Calculations on monoclinic GaAlTe2 (space group No. 8) with r²SCAN with spin-orbit coupling yield a spin splitting at the valence edge in r2SCAN of 1 meV, a Rashba coefficient of the valence edge in r2SCAN of 0.14 eV Å, a share of the valence edge's spins on one axis in r2SCAN of 89 %, an overall share of the valence edge's spins on one axis in r2SCAN of 89 % and a spin splitting at the conduction edge in r2SCAN of 10 meV.
With r²SCAN, we obtain for KTh2V3O12 (space group C2/c) a highest vibration at Γ, without the longitudinal shift of 945 cm⁻¹, a scattering efficiency of the strongest Raman line between 120 and 400 cm⁻¹ of 96.1 10⁻⁹ per cm and steradian, a scattering efficiency of all the Raman lines between 120 and 400 cm⁻¹, longitudinal ones aside of 574.2 10⁻⁹ per cm and steradian and a share of the strongest Raman line between 120 and 400 cm⁻¹ in the spectrum's area of 7 %.
With QSGW, we obtain for hexagonal NaLaS2 (space group No. 186) a theoretical band gap of 4.67 eV.
With r²SCAN, we obtain for rhombohedral RbLi6OsO6 (space group No. 166) a net moment of 0.00 μB/atom.
With HSE06, we obtain for tetragonal CaCu2S2 (space group No. 84) a theoretical least direct gap of 1.81 eV.
Calculations on tetragonal MgCuGe (space group No. 129) (wavelength: 300, thickness: 10) with PBEsol, from the optical spectrum yield a plasma energy of the free electrons of 6.03 eV.
Calculations on Li3S2 (space group P-3m1) (gap: HSE06, wavelength: 350, thickness: 500) with r²SCAN with independent particles and HSE06's gap, at long wavelengths yield a long-wave refractive index by independent particles of 1.94 and a long-wave birefringence by independent particles of 0.251.
Calculations on orthorhombic Sr2CoMnO5 (space group No. 46) with r²SCAN yield a density of 5.19 g/cm³, an energy above competing phases of 40 meV/atom and a cohesive energy of 5.24 eV/atom.
Calculations on orthorhombic LiBiO2 (space group No. 72) with r²SCANh yield a theoretical least direct gap of 3.47 eV, a theoretical band gap with spin-orbit coupling of 3.24 eV, a density of 7.04 g/cm³ and an energy above competing phases of 13 meV/atom.
Calculations on monoclinic InSeBr (space group No. 11) with r²SCAN+rVV10 yield a volume of 28.3 Å³/atom.
Calculations on tetragonal CoPtIrAl3 (space group No. 99) with PET-OMat-S (machine-learned potential) yield a lowest optical phonon at the zone centre (negative if imaginary) of 66.94 cm⁻¹.
With PBEsol, we obtain for orthorhombic OsB2 (space group No. 59) an electron-phonon coupling constant λ of 0.465 and an electrons' mean free path at 300 K of 6.718 nm. Experimentally, it has an electron–phonon coupling constant of 0.41 (orthorhombic, ceramic, by McMillan's formula, heat capacity and Tc).
Calculations on rhombohedral ZnGaSbTe (space group No. 160) with r²SCAN+rVV10 yield a density of 5.63 g/cm³, an energy above competing phases of 25 meV/atom and a cohesive energy of 2.85 eV/atom.
With r²SCAN, we obtain for monoclinic SrMo2O7 (space group No. 5) a bulk modulus of 26 GPa.
With HSE06, we obtain for tetragonal Cu2ZnSiTe4 (space group No. 82) an energy of formation of -0.32 eV/atom.
With r²SCAN, we obtain for scheelite-type HfSiO4 (space group No. 88) an energy of formation of -3.38 eV/atom. Experimentally, HfSiO4 (hafnon (zircon structure), I41/amd) has a formation enthalpy of -2050.6 kJ/mol (298 K, drop solution calorimetry).
Calculations on orthorhombic YRu2SiC (space group No. 63) (wavelength: 633, thickness: 10) with PBEsol yield a least plasma energy over polarisations of 2.79 eV, a ratio of the second-greatest to the greatest of the three principal plasma energies of 0.82, a reflectance at 633 nm of 49 %, a plasmonic quality −ε1/ε2 at 633 nm of 0.00, a lightness L* of 76 and a redness a* of -1.
Calculations on RhO2 (space group P42/mnm) with PBEsol yield an energy of formation of -0.90 eV/atom. In experiments on it, the formation enthalpy is -245 kJ/mol (extrapolated from measurements at 850 to 1,050 K, at 298 K, from a solid-state electrochemical cell's emf).
Calculations on Sr2Ti3O8 (space group Cmm2) with r²SCAN yield an energy of formation of -3.39 eV/atom.
With PBEsol, we obtain for AlB2-type YB2 (space group P6/mmm) (+1% uniaxial strain along [11-20]) a density of states within about 0.2 eV of the Fermi level of 0.327 states/eV per atom, a mean Fermi velocity of 6.022 10⁵ m/s, a Drude plasma energy (mean over directions) of 5.213 eV, a resistivity times mean free path, ρλ (mean over directions) of 11.48 10⁻¹⁶ Ω m², an energy relative to the unstrained cell of 1.312 meV/atom and a uniaxial stress, positive in tension of 3.510 GPa.
Calculations on LaBC5 (space group I41md) with r²SCAN yield a density of 4.71 g/cm³, an energy above competing phases of 140 meV/atom, a cohesive energy of 7.02 eV/atom and a states at Fermi level of 0.15 per eV per atom.
Calculations on trigonal Mg2Cd2Ta2O9 (space group No. 165) with r²SCAN yield a theoretical band gap of 3.89 eV.
Calculations on monoclinic Hg3SiF6 (space group No. 10) with an independent-particle absorption spectrum (r²SCAN, shifted to HSE06's gap) yield an electronic permittivity by independent particles of 4.99 and a theoretical height of the onset of absorption above the band gap of 0.46 eV.
With r²SCAN+U, we obtain for trigonal Pb2FeIF6 (space group No. 150) a largest atomic moment of 3.75 μB, a magnetisation of 0.00 T and a lead of parallel spins over the best other order of -115 meV per magnetic atom.